Experimental results

| composition | unit-cell volume [Å³], experimental |
|---|---|
| ErSi3Ni (Cmmm, Z = 4, 295 K, diffraction) | 322.4 |
| CaYb2O4 (Pnma, 28 atoms per cell, diffraction) | 374.5 |
| KAg2Fe(VO4)2 (P-3, 14 atoms per cell, 293 K, powder X-ray diffraction) | 189 |
| CeC2 (C11, I4/mmm, Z = 2) | 97.7 |
| Tm3InN (Pm-3m, Z = 1, powder, X-ray diffraction) | 104.4 |
| Gd4Mo4O11 (Pbam, Z = 4, 293 K, diffraction) | 982.6 |
| RhNbSn (MgAgAs type, F-43m, Z = 4) | 230.6 |
| BaSn2Au2 (P4/nmm, Z = 2, 273 K, diffraction) | 257.6 |
| CuP2O6 (C2/c, 72 atoms per cell, diffraction) | 854.2 |
| Ba3ZnRu2O9 (6H perovskite, P63/mmc, 30 atoms per cell, 5 K, neutron powder diffraction) | 405.4 |
| K3YbSi2O7 (P63/mcm, Z = 6, diffraction) | 1180 |
| MgO (rock-salt, Fm-3m, Z = 4, single crystal, along [001], XRD) | 74.78 |